First-principles data

1. K3LiI4 (Pm-3m): PBEsol formation energy from the elements -1.5 eV/atom
2. Td-IrTaTe4: optB86b-vdW E_exf 26.2 meV/Å²
3. CrAgCsF6 (Imma): r2SCAN+rVV10 V/N 16 A^3/atom
4. VNbN2 (P-6m2): LDA electronic density of states near the Fermi level (within about 0.2 eV) 0.171 states/eV per atom, average band velocity magnitude at E_F 2.526 10⁵ m/s
5. ordered Sn0.25Ge0.5Si0.25O2 (P-1), biaxial ε_∥ = -1%, (001) plane: CHGNet 0.3.0 (machine-learned potential) strain energy 1.956 meV/atom, mean in-plane stress σ_∥ (positive = tensile) -3.214 GPa
6. Tc3B4C (P-6m2): r2SCAN formation energy from the elements -0.4 eV/atom
7. Cu2AgGe (Fm-3m): PBEsol (remark: without LO-TO splitting) highest phonon wavenumber at q = 0 (without LO–TO splitting) 175 cm-1
8. MgCa2P2 (Pnma): HSE06 calculated minimum direct band gap 2.07 eV
9. KZnAs (P63/mmc), +1.5% uniaxial strain along [0001], other dimensions held: PET-OMat-S (machine-learned potential) strain energy 0.734 meV/atom, uniaxial tensile stress (negative in compression) 0.554 GPa
10. ArTiH2Se4 (Pmn21): r2SCAN+D4 net magnetization 0.0 μB/atom
11. Pb2ZnF6 (P-3m1): HSE06 calculated energy band gap 5.6 eV
12. ZnAu3 (P4/mbm): r2SCAN mass density 16.27 g/cm^3, signed distance to the hull of all other phases (positive above) 24 meV/atom, cohesive energy per atom 3.06 eV/atom, electronic DOS g(E_F) 0.27 per eV per atom
13. CdTl2GeTe4 (I-42m): r2SCAN, of the electrons alone optical refractive index 3.460, Δn 0.088
14. PdHgCs2F6 (I4/mmm), without spin polarization: r2SCAN V/N 19 A^3/atom
15. NbVO4 (Pc), biaxial ε_∥ = +1.6%, (001) plane: PBEsol maximum distance from Nb to its first-shell neighbors 2.100 Å, perpendicular strain ε_⊥ along the (001) normal -1.341 %
16. fluorite-type NbH2 (Fm-3m): PBEsol electronic density of states near the Fermi level (within about 0.4 eV) 0.337 states/eV per atom, shear modulus (VRH average) 83.24 GPa, Young's modulus E in the Hill approximation 218.3 GPa, single-crystal elastic constant C11 288.0 GPa, single-crystal elastic constant C12 145.1 GPa, single-crystal elastic constant C44 92.16 GPa
17. Zr3NaSe6 (R-3): r2SCAN+rVV10 mass density 4.86 g/cm^3, signed distance to the hull of all other phases (positive above) -1 meV/atom, cohesive energy per atom 5.10 eV/atom, electronic DOS g(E_F) 0.35 per eV per atom
18. D019 Rh3Mo (P63/mmc): r2SCAN V/N 14 A^3/atom; vs experiment: volume 14.02 Å³/atom (diffraction)
19. PdAuInSb (P3m1): PET-OMat-S (machine-learned potential) compression modulus 79 GPa
20. Li2Ni7Si3 (I4/mmm): r2SCAN mass density 6.81 g/cm^3, signed distance to the hull of all other phases (positive above) 19 meV/atom, cohesive energy per atom 4.59 eV/atom, electronic DOS g(E_F) 0.47 per eV per atom
21. Rb3GdCl6 (P21/c): r2SCAN+rVV10 V/N 33 A^3/atom
22. Bi2YO4Cl (P4/mmm): PBE mass density 7.30 g/cm^3, signed distance to the hull of all other phases (positive above) -60 meV/atom, cohesive energy per atom 4.93 eV/atom
23. V5F12 (P312): r2SCAN+U mass density 3.92 g/cm^3, signed distance to the hull of all other phases (positive above) 33 meV/atom, electronic DOS g(E_F) 0.52 per eV per atom
24. AgLi2Sb (F-43m): r2SCAN net magnetization 0.0 μB/atom